- Sr₂Si₅N₈ [Pmn2₁]: DFT (r2SCAN) elastic constant (C44) 112 GPa, elastic constant (C55) 106 GPa, elastic constant (C66) 53.0 GPa
- ScPSe₂S₂ [P-1]: r2SCAN+rVV10 hole density of states mass 2.8 m_e, effective density of valence states at 300 K 1.2e+20 per cm³, distance to the next valence band 0.23 eV
- Ni9CuGe2 [P4/mmm]: DFT (r2SCAN) states at the Fermi level 0.79 per eV per atom
- Hf₃Mn₄Si₄ [Immm]: DFT (r2SCAN) largest spin moment within a sphere 2.79 μB, best other order less best altermagnet -69 meV per magnetic atom
- YTiN₂ [R-3m]: DFT (r2SCAN) nearest neighbours (Ti–N) 2.18 Å, nearest neighbours (Y–N) 2.38 Å
- Zr₂Pt₂AlBi [I-42d]: DFT (r2SCAN) (remark: signs depend on the cell's orientation) Pockels coefficient (r41) -0.83 pm/V, Pockels coefficient (r63) -0.78 pm/V
- ordered Hg₀.₅Zn₀.₅S [Pmn2₁], Li substitutional on Hg: r2SCAN with HSE06 band edges transition level above valence band (0/-1) 0.03 eV, transition level below conduction band (0/-1) 1.46 eV
- olivine LiInGeO₄, free holes: r2SCAN with spin–orbit coupling Seebeck coefficient at 300 K (doping 1e+18 per cm³) 674 μV/K, Seebeck coefficient at 300 K (doping 1e+19 per cm³) 476 μV/K, Seebeck coefficient at 300 K (doping 1e+20 per cm³) 282 μV/K, Seebeck coefficient at 300 K (doping 1e+21 per cm³) 113 μV/K
- Si2(CN2)N2 [Aea2], B on Si's site, in equilibrium with the phases into which the crystal would decompose: r2SCAN with HSE06 band edges (remark: further charges may be stable) formation energy with Fermi level in mid gap 1.18 eV
- Zr₂MnRu [Fm-3m]: DFT (r2SCAN) volume 17.8 Å³/atom
- CdIn2GeN4 [I-42m], (001) surface: r2SCAN+rVV10 (remark: may be polar) surface energy 1.68 J/m2
- Na₃Si₃N₅ [P-1]: r2SCAN shifted to the HSE06 gap refractive index at 589 nm (at 49° from b) 1.87, refractive index at 589 nm (at 42° from a) 1.88, refractive index at 589 nm (at 50° from a) 1.93
- Na₂SmSbS₄ [P2/m]: hybrid DFT (HSE06) (remark: 4f levels left out) calculated band gap 2.00 eV
- Ti₃NbZn [C2/m]: DFT (r2SCAN) log moment slope with log volume 3.91, hydrostatic bulk modulus 108 GPa
- C₂₄H₁₆N₂ [Cm]: r2SCAN+rVV10 elastic constant (C44) 5.5 GPa, elastic constant (C55) 7.8 GPa, elastic constant (C66) 6.1 GPa, elastic constant (C15) 7.7 GPa, elastic constant (C25) -1.2 GPa, elastic constant (C35) 1.0 GPa
- Sc₈As₃PSe₄ [R-3m]: DFT (r2SCAN) colour CIELAB (L*) 60, colour CIELAB (a*) -1, colour CIELAB (b*) -6, colour CIELAB (C*) 6
- SrSb₂F₁₀ [Cc]: r2SCAN+rVV10 energy above hull 9 meV/atom, cohesive energy 4.21 eV/atom, density 4.57 g/cm³, formation energy with spin-orbit coupling -2.940 eV/atom
- F-43m CdS(110) on P-4m2 InGaAs2(100) [zincblende (110)]: r2SCAN+rVV10 with dielectric-dependent hybrid r2SCAN band edges (remark: not checked against measurements) valence offset (film less substrate) -1.66 eV, conduction offset (film less substrate) 0.35 eV
- CrBON [Pmc21], at 600 K: DFT (r2SCAN) median speed (heat carriers along the best direction) 3.7 km/s, median lifetime (heat carriers along the best direction) 1.8 ps
- BaAuInGe₂ [I4mm]: DFT (r2SCAN) interband ε2 (3 eV) 13, interband ε2 (5 eV) 6.6
- delta-TiH₂, +2% uniaxial strain parallel to [110]: LAK volume 7.3 Å³/atom [measured: unstrained TiH2 (Fm-3m): volume 7.42 Å³/atom (diffraction)]
- scheelite LiYF₄: optB86b-vdW volume 12.0 Å³/atom [measured: volume 11.93 Å³/atom (diffraction)]
- LaAuZn₂Ge [I4mm]: DFT (r2SCAN) field gradient Vzz (La) 8.72 ×10²¹ V/m², field gradient's asymmetry (La) 0.00, quadrupole coupling size (La) 43.4 MHz, highest NQR line (La) 9.30 MHz, field gradient's asymmetry (Zn) 0.99
- AgCdInSe₃ [Cm]: r2SCAN+rVV10 bulk over shear modulus 4.28, longitudinal sound speed 3.52 km/s, transverse sound speed 1.48 km/s, mean sound speed 1.68 km/s, Debye temperature 165 K, minimum lattice thermal conductivity 0.39 W/(m K)